Task: estimate the r²SCAN result for Zr2N2S (No. 164).
Answer: theoretical bandgap 0.89 eV
Experimentally, Zr2N2S (P63/mmc) has an optical gap of 2.9 eV (film, nanostructure, 99 nm, ellipsometry).

Q: What does r²SCAN give for Rh2Li3 (No. 139)?
A: The volume per atom is 13.5 Å³/atom.

Task: estimate the r²SCAN result for NiMn2Ba2Sb4 (No. 99).
Answer: formation energy from the elements -0.71 eV/atom

Task: estimate the r²SCAN result for RhMoP (No. 62).
Answer: calculated density 9.39 g/cc, energy above the lowest-energy combination of other phases 16 meV per atom, cohesive energy 5.46 eV/atom and total density of states (TDOS) at EF 0.34 per eV per atom

Q: What does r²SCAN give for In2Ca3N4 (No. 58)?
A: The ε(0) is 39.3.

Task: estimate the PBEsol result for CaSi2 (I41/amd).
Answer: calculated density 2.666 g/cc, nearest-neighbor distance averaged over all atoms 2.547 Å, unit-cell edge length a 4.219 Å, cell length c 13.47 Å and average distance from the Ca site to its 12 nearest neighbors 3.152 Å
Experiment gives it a density of 2.58 g/cm³ (α-ThSi2 type, high-pressure high-temperature synthesised form, X-ray diffraction) and a = 4.283, c = 13.52 Å.

Q: What does r²SCAN give for Hf3CTe (Cmcm)?
A: The formation energy from the elements is -0.76 eV/atom.

Q: What does r2SCAN+U give for MoFe3O6 (No. 2)?
A: The site magnetic moment (max.) is 3.88 μB, the Js is 0.22 T and the energy change from FM to the most stable non-FM ordering is -158 meV per magnetic atom.

Q: What does MACE-MPA-0 (machine-learned potential) give for Ti2SrBaO6 (No. 44)?
A: The volume per atom is 12.9 Å³/atom.

Task: estimate the r²SCAN result for CeIrGa2 (Cmcm).
Answer: volume per atom 18.8 Å³/atom

Task: estimate the r2SCAN, from the optical spectrum result for HfTa10O25 (P-4m2) (wavelength: 633, thickness: 10).
Answer: ωp,intra 2.41 eV

Q: What does HSE06 give for AcLuCl6 (No. 174)?
A: The theoretical bandgap is 5.72 eV.

Q: What does r²SCAN give for InZrPd2 (No. 225)?
A: The width of the hyperbolic energy window is 0.00 eV, the chroma C* is 6, the L* is 69, the CIE a* is -4, the CIELAB yellow-blue coordinate b* is 4 and the lowest of the three principal plasma energies is 4.37 eV.

Q: What does r²SCAN give for AlCd4PS4 (No. 82)?
A: The average electron effective mass is 0.18 m_e.

Q: What does PBE give for Heusler InMnCu2?
A: The site magnetic moment (max.) is 3.65 μB, the Js is 0.73 T, the Fermi-level spin polarization magnitude is 12 % and the energy change from FM to the most stable non-FM ordering is 80 meV per magnetic atom.
When InMnCu2 (Fm-3m) is measured, the saturation magnetisation is 0.77 T (0 K).

Q: What does WC give for Al2W4CN (No. 164)?
A: The theoretical bandgap is 0.00 eV.

Task: estimate the r2SCAN+U result for NiCuF6 (No. 148).
Answer: net magnetic moment μ 0.12 μB per atom

Q: What does PBEsol give for rock-salt YSe (No. 225)?
A: The elastic modulus C44 is 14.12 GPa, the direction-averaged ωp is 6.507 eV, the ρ0λ averaged over transport directions is 10.54 10⁻¹⁶ Ω m², the Poisson's ratio (Voigt–Reuss–Hill average) is 0.326, the vL (polycrystal) is 4.699 km s⁻¹ and the speed of sound (shear waves, polycrystal) is 2.389 km s⁻¹.

Task: estimate the PBEsol result for AlB2-type TaB2 (No. 191).
Answer: mean density of states in a window of roughly ±0.2 eV centred on EF 0.322 states/eV per atom, Fermi-surface average of vF 8.893 10⁵ m/s, direction-averaged ωp 9.137 eV, in-plane Drude plasma frequency 9.018 eV, Drude ħω_p (c-axis component) 9.370 eV and ρ0λ averaged over transport directions 5.798 10⁻¹⁶ Ω m²

Task: estimate the WC result for B2 RuTi (No. 221) (under 4.5 GPa pressure).
Answer: theoretical bandgap 0.00 eV
In the lab, RuTi (B2, Pm-3m) at ambient pressure shows a band gap of 0 eV (a metal, no gap).

Task: estimate the PBE result for VO2(B) (C2/m).
Answer: calculated density 4.02 g/cc, energy above the lowest-energy combination of other phases -21 meV per atom, cohesive energy 6.25 eV/atom and total density of states (TDOS) at EF 0.43 per eV per atom
As measured, it has a density of 4.05 g/cm³ (VO2(B)). As measured, VO2 (P21/c) has a cohesive energy of 5.96 eV per atom (heats of formation).

Task: estimate the r²SCAN result for PtLa2H4O2 (No. 64).
Answer: volume per atom 12.5 Å³/atom

Task: estimate the r²SCAN result for GaCuZr (No. 187).
Answer: net magnetic moment μ 0.00 μB per atom

Q: What does PBEsol give for PbZnSe2 (P-4m2) (remark: doubtful: the cell is unstable against strain in DFT)?
A: The elastic modulus C11 is 58.49 GPa, the elastic modulus C12 is 27.65 GPa, the elastic modulus C13 is 43.38 GPa, the elastic modulus C33 is 75.08 GPa and the elastic modulus C44 is -27.55 GPa.